DFT results

According to r2SCAN, HfTa14Nb (Cmmm) has an interband ε2 (3 eV) of 14 and an interband ε2 (5 eV) of 15. At the HSE06 + spin-orbit coupling level, conduction electrons in SbSe2 (C2/m) shows a Seebeck coefficient at 600 K (doping 1e+18 per cm³) of -514 μV/K, a Seebeck coefficient at 600 K (doping 1e+19 per cm³) of -320 μV/K, a Seebeck coefficient at 600 K (doping 1e+20 per cm³) of -162 μV/K and a Seebeck coefficient at 600 K (doping 1e+21 per cm³) of -64 μV/K. At the HSE12+SOC level, the (100) surface of ThNCl (P4/nmm) (12.1 Å film) shows a calculated band gap of 3.90 eV. Experimentally, bulk ThNCl (P4/nmm) has a band gap of 3.79 eV (UV-vis diffuse reflectance). According to r2SCAN, Rb3PbNp2O9 (P-3m1) has a distance to the next valence band of its spin of 0.51 eV. At the r2SCAN level, Pd4Cu3Ag2 (C2/m) shows a field gradient Vzz (Ag) of 2.18 ×10²¹ V/m² and a field gradient's asymmetry (Ag) of 0.97. According to r2SCAN, L21 Pd2MnIn has a shear modulus of 33 GPa and a Young's modulus of 92 GPa. According to PBEsol, SrIrZn2 (R3m) has an elastic Debye temperature of 217.4 K. According to r2SCAN, Ti3Ta3Pt2 (R32) has a states at the Fermi level per eV per atom of its element (Ti 3d) of 0.54, a states at the Fermi level per eV per atom of its element (Ta 5d) of 0.49 and a states at the Fermi level per eV per atom of its element (Pt 5d) of 0.17. According to PBEsol, ordered AlP0.75As0.25 (R3m) (at 4 GPa) has a lowest optical phonon at the zone centre (negative if imaginary) of 62.83 cm⁻¹, a mean lattice thermal conductivity at 300 K of 40.05 W/(m K), a lattice thermal conductivity across the c axis at 300 K of 46.89 W/(m K) and a mean lattice thermal conductivity at 300 K with a single isotope of each element of 40.05 W/(m K). At the r²SCAN+U level, YCuPt2O6 (Cmmm) shows a bulk modulus of 205 GPa. According to r2SCAN, LaAs2P3 (P2_1/m) has a nearest neighbours (P–P) of 2.22 Å, a nearest neighbours (As–P) of 2.30 Å and a nearest neighbours (La–P) of 3.01 Å. According to LAK, MoAs2 (C2/m) (started as C2) (remark: doubtful: it includes the strain energy of another functional's geometry) has an energy of formation of -0.17 eV/atom. At the r2SCAN level, CrCoIr2 (Pmm2) shows a nearest neighbours (Co–Ir) of 2.59 Å and a nearest neighbours (Cr–Ir) of 2.59 Å. At the r2SCAN level, Ba3Mg2In9 (Immm) shows a bulk modulus of 38 GPa. According to SCAN+rVV10, Co2IrNi3GeSi5 (Pmm2) (remark: doubtful: it includes the strain energy of another functional's geometry) has an energy of formation of -0.37 eV/atom. At the r²SCAN+rVV10 level, BaPbSn2O6 (R3) shows a density of 8.18 g/cm³, an energy above competing phases of 24 meV/atom and a cohesive energy of 5.04 eV/atom. At the r²SCAN + spin-orbit coupling level, conduction electrons in Ca2GaGeP (P2_1/m) (remark: The undoped crystal's own electrons and holes change the coefficient by 10 μV/K or more up to 10¹⁹ per cm³ at 300 K, up to 10²⁰ at 600 K and up to 10²⁰ at 900 K, and the second set's often at heavier doping and lower temperature too. Those values, of which some even have their sign reversed, hang on the gap, and on giving electrons and holes the same relaxation time. r2SCAN usually makes a gap too narrow. HSE06 gives these bands a gap of 0.34 eV) shows a Seebeck coefficient at 300 K (doping 1e+19 per cm³) of -218 μV/K, a Seebeck coefficient at 300 K (doping 1e+20 per cm³) of -173 μV/K and a Seebeck coefficient at 300 K (doping 1e+21 per cm³) of -50 μV/K. According to r²SCAN+rVV10 with HSE06 band edges, S vacancy in Sb2SeS2 (Pnma) (site 4c at 0.36 0.25 0.77) (remark: By its imaginary polar vibration the perfect crystal would distort at 0 K, and these numbers are for the undistorted form) has a zero phonon line (electron capture at charge +2) of 0.45 eV, a relaxation energy (electron capture at charge +2) of 0.61 eV, a mean phonon energy (electron capture at charge +2) of 9 meV, a lower bound on the Huang Rhys factor (electron capture at charge +2) of 65.6 and a classical barrier to nonradiative capture (electron capture at charge +2) of 0.01 eV. According to r2SCAN, Mn5Co (Cmmm) has a mean on site force constant (Mn) of 106 N/m and a mean on site force constant (Co) of 126 N/m. At the r²SCAN+rVV10 level, Nb3Se8Cl4 (P-1) shows a volume of 24.7 Å³/atom. According to r2SCAN, VWRh6 (P-6m2) has a reflectance (450 nm) of 71 %, a reflectance (550 nm) of 70 %, a reflectance (633 nm) of 67 % and a reflectance (650 nm) of 66 %. According to r2SCAN, a neutral O vacancy (V_{O}) in γ-Ca2GeO4 (site 4c at 0.41 0.25 0.26, O-rich) has a unrelaxed formation energy of 4.89 eV and a change of net moment of 0.0 μB. At the r2SCAN level, Sr2Zn2O2TeS (P3m1) shows a refractive indices for light polarised (across c) of 2.316 and a refractive indices for light polarised (along c) of 2.057. At the HSE06 level, Rb2TiF6 (P63mc) shows a calculated least direct gap of 7.26 eV and a calculated band gap with spin-orbit coupling of 7.25 eV. According to r²SCAN+rVV10, amorphous 80.2SiO2–11.4La2O3–8.4Al2O3 (mol%) (remark: a learned potential made the glass) has a Cahill-Pohl minimum thermal conductivity at 300 K of 0.94 W/(m K), a Cahill-Pohl minimum thermal conductivity at high temperature of 1.1 W/(m K), a longitudinal speed of sound of 5.24 km/s and a transverse speed of sound of 2.97 km/s. According to HSE06, a Cd vacancy (V_{Cd}) in ordered Mg0.2Cd0.8Te (I-4m2) (site 4e at 0 0 0.2) (remark: further charges may be stable) has a transition level above valence band (+2/0) of 0.33 eV, a transition level below conduction band (+2/0) of 1.53 eV, a transition level above valence band (0/-2) of 0.64 eV and a transition level below conduction band (0/-2) of 1.22 eV. At the r2SCAN level, CuFeCrSe4 (P4_122) shows an electrons per atom (filled shells, Se 4p) of 4.6 and a band centre from the Fermi level (filled shells, Se 4p) of -3.61 eV. At the r²SCAN+rVV10 level, a Ca2Ta2O7(100) (Fd-3m)/Ca4P2O(001) (I4/mmm) stack shows a work of separation of 1.54 J/m², a shortest distance across of 2.21 Å and an interface dipole of 0.42 eV. According to HSE06, YAgS2 (Pmm2) (remark: doubtful) has a calculated band gap of 0.33 eV. According to RPA+ on r²SCAN's orbitals, interstitial P diffusion in ZnS (zinc-blende, -1 charge state) (remark: this method missed its lab check) has a migration barrier (in all three dimensions) of 0.81 eV. At the r2SCAN level, a (110)-oriented surface of BaSr2Ca3 (P4/mmm) (9.7 Å film) shows a calculated band gap of 0.00 eV. At the r2SCAN level, NbMoSi (Pnma) shows a wavelength (dip in reflectance) of 410 nm and a reflectance (dip in reflectance) of 49 %.